Simulation summary

| Crystal | Symmetry | System | lab value | Theory | Remark | Result |
|---|---|---|---|---|---|---|
| Mg4Au5Ge (magnesium gold germanide) | P4/mmm | - | - | r2SCAN | - | product of resistivity and electron mean free path along the least favourable axis 16.9 ×10⁻¹⁶ Ω m² |
| Sr2FeCrAsO3 | P4/nmm | - | - | r2SCAN | - | nearest-neighbour bond length d(Cr–O) 1.88 Å; nearest-neighbour bond length d(Fe–As) 2.44 Å; nearest-neighbour bond length d(Sr–O) 2.44 Å |
| Rb2ErPuTe4 (rubidium erbium plutonium telluride) | P2/m | - | - | r2SCAN+rVV10 | - | electron density-of-states effective mass 11 mₑ; effective density of states in the conduction band at room temperature 8.6e+20 cm⁻³; energy of the next same-spin conduction band above the lowest conduction band 0.00 eV; hole effective mass mh* 1.2 mₑ; valence-band density-of-states effective mass 1.2 mₑ; effective density of states in the valence band at room temperature 3.4e+19 cm⁻³ |
| Sr4ZrTi3O12 (strontium zirconium titanium oxide) | Pmmm | n-type conduction | - | HSE06 + spin-orbit coupling | - | maximum power factor divided by relaxation time at room temperature 17 ×10¹⁰ W/(m K² s); maximum power factor divided by relaxation time at 600 K 44 ×10¹⁰ W/(m K² s); maximum power factor divided by relaxation time at 900 K 65 ×10¹⁰ W/(m K² s) |
| ZnPdV2O6 (zinc palladium vanadium oxide) | C2/m | - | - | r2SCAN+U | - | volume per atom 11.6 Å³ per atom |
| C11H13ClN2O | P-1 | - | - | r2SCAN+rVV10 | - | nearest-neighbour bond length d(H–Cl) 1.92 Å |
| LiV2F7 (lithium vanadium fluoride) | C2/c | - | - | r2SCAN | - | E_f -3.29 eV atom⁻¹ |
| Bi3InSe6 (bismuth indium selenide) | R3m | - | Bi1.5In0.5Se3 (alloy, R-3m): band gap = 0.6 eV (film, optical) | HSE06 | - | computed minimum direct band gap 0.98 eV; computed band gap including spin-orbit coupling 0.31 eV; computed direct gap Eg,dir with spin-orbit coupling included 0.31 eV |
| Li2YAlSe2S2 | C2 | - | - | HSE06 | - | frequency of the lowest Γ-point optical mode (negative values denote imaginary frequencies) 78.38 cm⁻¹ |
| AgBS2 | I-42d | - | - | r2SCAN | - | bulk modulus B 99 GPa |
| CsPbF3 | R3c | - | - | r2SCAN | - | Cs phonon band center 55 cm⁻¹; Pb phonon band center 85 cm⁻¹; F phonon band center 168 cm⁻¹ |
| Zr2Sn2S5Se3 | P3m1 | at a pressure of 8 GPa | - | HSE06+D3 | - | lattice constant a 3.596 Å; cell length c 21.91 Å; mass density 5.529 g/cm^3; mean distance to the closest neighbouring atom 2.547 Å; shortest Se nearest-neighbour distance 2.619 Å; distance from selenium to the furthest atom in its first coordination sphere 2.638 Å |
| hexagonal MnPtGa | - | - | - | LDA | - | E_f -0.30 eV atom⁻¹ |
| BaSrBiI (barium strontium bismuth iodide) | R3m | - | - | HISS | - | computed band gap 1.71 eV |
| ordered Sb2Se2.25S0.75 | P-1 | - | - | r2SCAN+rVV10 | - | bulk modulus B 26 GPa |
| Cu8TeS4 | Cm | - | - | r2SCAN | - | computed band gap including spin-orbit coupling 0.00 eV |
| W2SeS3 | P-6m2 | (0001) surface, ending in S over W, S, S, W, S and S, from the bulk band edges | - | r2SCAN+rVV10 | - | surface electron affinity (EA) 4.18 eV |
| Ca-Y-Pt-Sn compound CaYPt4Sn2 | P-6m2 | - | - | PBEsol | - | computed band gap 0.00 eV |
| Pd6GeSi2 | P-62m | - | - | r2SCAN | - | ε1 at 633 nm 5.8; imaginary part of the dielectric constant at a wavelength of 633 nm 22 |
| monoclinic Y2WO6 | - | - | - | r2SCAN | - | bulk modulus B 165 GPa |
| Nb2SiC | P63/mmc | using the Nb2AlC cell parameters | - | PBEsol | - | DOS near EF (about ±0.2 eV) 0.536 states/eV per atom |
| CsLiMnCl6 (cesium lithium manganese chloride) | P312 | - | - | r2SCAN+U+rVV10 | - | Js 0.13 T |
| ZrH2(101)/CaMg2As2(0001) Schottky contact | - | - | - | r2SCAN+rVV10 with HSE06 band edges | this method failed a lab check: a barrier's change between two metals on one substrate | electron barrier height 0.65 eV; hole barrier height 1.19 eV |
| AgScF5 | Immm | - | - | r2SCAN | - | electric field gradient (EFG) Vzz at silver nuclei 17.9 ×10²¹ V/m²; ηQ(Ag) 0.36; electric field gradient (EFG) Vzz at scandium nuclei 1.62 ×10²¹ V/m²; ηQ(Sc) 0.40; modulus of the scandium nuclear quadrupole coupling e²Qq/h 8.61 MHz; frequency of the uppermost Sc NQR line 1.82 MHz |
| Ba2CuCr2F14 (barium copper chromium fluoride) | C2/c | - | - | r2SCAN+U | - | total magnetic moment per atom 0.00 Bohr magnetons per atom |
| HfAuIn | F-43m | - | - | LDA | - | electron effective mass 0.32 mₑ |
| BaAg2TiSe3S | P1 | n-type conduction | - | HSE06 + spin-orbit coupling | - | thermopower at 900 K for a doping level of 1e+18 cm⁻³ -749 uV/K; thermopower at 900 K for a doping level of 1e+19 cm⁻³ -561 uV/K; thermopower at 900 K for a doping level of 1e+20 cm⁻³ -364 uV/K; thermopower at 900 K for a doping level of 1e+21 cm⁻³ -179 uV/K |
| PtTe | R-3m | Mg substituting for Pt, 12.5% Mg | - | r2SCAN+rVV10 | - | lattice constant a 4.022 Å; cell length c 19.94 Å; average distance from the dopant site to its 6 nearest neighbors 2.791 Å; relative variation of the volume per atom 1.588 % |
| Bi3FeO7 | P21 | - | - | r2SCAN+U | - | RMS atomic displacement (O, a axis, 298 K) 0.102 Å; u_rms(O) along b at 298 K 0.099 Å; rms displacement of O along c at 298 K 0.098 Å |
| C6H7NO6S2 | P-1 | - | - | r2SCAN+rVV10 | - | E_hull 357 meV per atom; atomization energy per atom 4.54 eV atom⁻¹; mass density 1.85 g/cm^3 |
| Ba2HOAt | C2/m | - | - | r2SCAN+rVV10 | - | F_vib including zero-point energy at 50 K 48 meV per atom; F_vib including zero-point energy at 100 K 41 meV per atom; F_vib including zero-point energy at 200 K 17 meV per atom; F_vib including zero-point energy at 298 K -16 meV per atom; F_vib including zero-point energy at 600 K -156 meV per atom; F_vib including zero-point energy at 1000 K -398 meV per atom |
| Y3IrGa3Ge2 | P-62m | - | - | r2SCAN | - | imaginary dielectric function ε2 (interband only) at 0.5 eV 18; imaginary dielectric function ε2 (interband only) at 0.75 eV 7.5; imaginary dielectric function ε2 (interband only) at 1 eV 5.4; imaginary dielectric function ε2 (interband only) at 1.25 eV 11; imaginary dielectric function ε2 (interband only) at 1.5 eV 19; imaginary dielectric function ε2 (interband only) at 2 eV 26 |